Computed values

Mg2Pd2Al [Immm] was studied in DFT-HSE06, where its softest optical mode frequency at q = 0 (negative if unstable) equals 74.07 1/cm.

Within HSE06+D3, CaN2Cl2 [C2/m] (+2.4% biaxial strain in the (001) plane, other dimensions held) is found to have a softest optical mode frequency at q = 0 (negative if unstable) of 23.61 1/cm.

ordered Sn0.1Ge0.3Si0.6 [I-4m2] (uniaxial [110] strain of -2%) was studied in GFN1-xTB (tight binding), where its softest optical mode frequency at q = 0 (negative if unstable) equals 39.80 1/cm.

MgLu3O [Pm-3m] (+3% biaxial strain in the (111) plane, other dimensions held) was studied in DFT-HSE06, where its softest optical mode frequency at q = 0 (negative if unstable) equals 95.43 1/cm.

VRh [P2/m] (-1% biaxial strain in the (001) plane) was studied in DFT-r2SCAN, where its softest optical mode frequency at q = 0 (negative if unstable) equals 120.0 1/cm.

TaVGe [Fmmm] was studied in DFT-HSE06, where its softest optical mode frequency at q = 0 (negative if unstable) equals 73.50 1/cm.

Mg4PdAg [P4/mmm] was studied in MACE-MPA-0 (machine-learned potential) (remark: doubtful: it relaxed to a cell whose proportions differ from the given one's by over 8%), where its softest optical mode frequency at q = 0 (negative if unstable) equals 66.88 1/cm.

Cd2BiSbO6 [R-3] was studied in r2SCAN+D3(BJ), where its softest optical mode frequency at q = 0 (negative if unstable) equals 52.25 1/cm, its mean electronic dielectric constant ε∞ equals 4.945, its directionally averaged long-wavelength refractive index equals 2.224 and its optical anisotropy Δn (ne − no) equals 0.024.

ScBiO4 [Cmmm] was studied in PET-OMAD-S (machine-learned potential), where its softest optical mode frequency at q = 0 (negative if unstable) equals 80.16 1/cm, its directionally averaged lattice thermal conductivity κL at 300 K equals 18.70 W m⁻¹ K⁻¹ and its directionally averaged lattice thermal conductivity at 300 K without isotope scattering equals 18.71 W m⁻¹ K⁻¹.

BaGaH5 [F-43m] was studied in PET-OMAD-S+D3(BJ) (machine-learned potential), where its softest optical mode frequency at q = 0 (negative if unstable) equals -250.1 1/cm.

Within PET-MAD-S 1.6 (machine-learned potential), Ta3Al2S6 [R32] is found to have a softest optical mode frequency at q = 0 (negative if unstable) of 81.95 1/cm.

Within MACE-MPA-0 (machine-learned potential), NiAuIn2 [P4/mmm] (pressure: 10 GPa) is found to have a softest optical mode frequency at q = 0 (negative if unstable) of 56.19 1/cm.

Zr2CSi [P63/mmc] was studied in DFT-PBEsol, where its softest optical mode frequency at q = 0 (negative if unstable) equals 84.65 1/cm.

Within DFT-r2SCAN, Co2Ni3Al3 [P4/mmm] is found to have a softest optical mode frequency at q = 0 (negative if unstable) of 120.7 1/cm.

LiNbO3-type zinc metastannate was studied in DFT-PBEsol, where its softest optical mode frequency at q = 0 (negative if unstable) equals 108.7 1/cm, its directionally averaged lattice thermal conductivity κL at 300 K equals 7.471 W m⁻¹ K⁻¹, its in-plane (⊥ c) lattice thermal conductivity at 300 K equals 7.211 W m⁻¹ K⁻¹, its κph ∥ c at 300 K equals 7.990 W m⁻¹ K⁻¹ and its directionally averaged lattice thermal conductivity at 300 K without isotope scattering equals 7.556 W m⁻¹ K⁻¹.

NiAs-type barium oxide [P63/mmc] (biaxial ε∥ = -1%, (10-10) plane) was studied in PET-OMAD-S+D3(BJ) (machine-learned potential), where its softest optical mode frequency at q = 0 (negative if unstable) equals 88.98 1/cm, its directionally averaged lattice thermal conductivity κL at 300 K equals 5.671 W m⁻¹ K⁻¹, its in-plane (⊥ c) lattice thermal conductivity at 300 K equals 5.006 W m⁻¹ K⁻¹, its κph ∥ c at 300 K equals 7.001 W m⁻¹ K⁻¹ and its directionally averaged lattice thermal conductivity at 300 K without isotope scattering equals 5.688 W m⁻¹ K⁻¹. Experimentally, unstrained BaO (Fm-3m) has a thermal conductivity of 2.3 W/(m K) (300 K) and a thermal conductivity of 3 W/(m K) (ceramic, 298 K).

ordered Ge0.5Si5.5C [R3m] (uniaxial [0001] strain of -2.4%) was studied in DFT-r2SCAN, where its softest optical mode frequency at q = 0 (negative if unstable) equals 62.11 1/cm.

RbBr2 [C2/m] was studied in DFT-PBEsol, where its softest optical mode frequency at q = 0 (negative if unstable) equals 16.04 1/cm.

Within PET-OMat-S (machine-learned potential), CsCaP [P4/nmm] is found to have a softest optical mode frequency at q = 0 (negative if unstable) of 49.42 1/cm.

Within DFT-PBEsol, tetragonal cesium azide is found to have a softest optical mode frequency at q = 0 (negative if unstable) of 49.85 1/cm, a mean electronic dielectric constant ε∞ of 2.722, a directionally averaged long-wavelength refractive index of 1.650 and an optical anisotropy Δn (ne − no) of -0.186.

Ag10InSn [C2/m] (biaxial ε∥ = -1.5%, (001) plane) was studied in DFT-PBEsol, where its softest optical mode frequency at q = 0 (negative if unstable) equals 66.00 1/cm.

Ba3HfZrTiO9 [P3m1] (biaxial ε∥ = +2%, (0001) plane) was studied in DFT-PBEsol, where its softest optical mode frequency at q = 0 (negative if unstable) equals 74.82 1/cm.

Within DFT-PBEsol, zircon-type lutetium phosphate [I41/amd] (uniaxial [001] strain of +3%) is found to have a softest optical mode frequency at q = 0 (negative if unstable) of 122.1 1/cm, a directionally averaged lattice thermal conductivity κL at 300 K of 10.75 W m⁻¹ K⁻¹, an in-plane (⊥ c) lattice thermal conductivity at 300 K of 10.39 W m⁻¹ K⁻¹, a κph ∥ c at 300 K of 11.47 W m⁻¹ K⁻¹ and a directionally averaged lattice thermal conductivity at 300 K without isotope scattering of 10.77 W m⁻¹ K⁻¹. In the lab, unstrained LuPO4 (I41/amd) shows a thermal conductivity of 11.97 W/(m K) (polycrystal, 98% dense, 293 K, from thermal diffusivity and specific heat).

Sc2MoZn [P4/mmm] was studied in MACE-MPA-0 (machine-learned potential), where its softest optical mode frequency at q = 0 (negative if unstable) equals 80.56 1/cm.

Zr2RhP [Amm2] was studied in DFT-HSE06, where its softest optical mode frequency at q = 0 (negative if unstable) equals 136.8 1/cm.

Within r2SCAN+D4, Al5P2AsN2 [I-4m2] (pressure: 3 GPa) is found to have a softest optical mode frequency at q = 0 (negative if unstable) of 82.04 1/cm, a mean electronic dielectric constant ε∞ of 7.087 and a directionally averaged long-wavelength refractive index of 2.662.

Ti2W3 [R-3m] (+3% (0001) biaxial strain, out-of-plane dimension fixed) was studied in EAM (force field), where its softest optical mode frequency at q = 0 (negative if unstable) equals 120.7 1/cm.

Within PET-OMAD-S (machine-learned potential), LaRu2BGe2 [P4/mmm] is found to have a softest optical mode frequency at q = 0 (negative if unstable) of -97.22 1/cm.

Ce2N2Se [P-3m1] (biaxial ε∥ = -2%, (0001) plane) was studied in PET-OMat-S (machine-learned potential), where its softest optical mode frequency at q = 0 (negative if unstable) equals 114.2 1/cm.

Within HSE06+D3, ordered BBr0.5I2.5 [Pm] is found to have a softest optical mode frequency at q = 0 (negative if unstable) of 17.77 1/cm.

Within DFT-HSE06, Co4PtAl5 [P4/mmm] (shear strain of +2.25% between the [110] and [001] directions) is found to have a softest optical mode frequency at q = 0 (negative if unstable) of 53.62 1/cm.

Within MACE-MPA-0 (machine-learned potential), RuIn3 [P42/mnm] (+2.4% uniaxial strain along [110], other dimensions held) is found to have a softest optical mode frequency at q = 0 (negative if unstable) of 45.92 1/cm.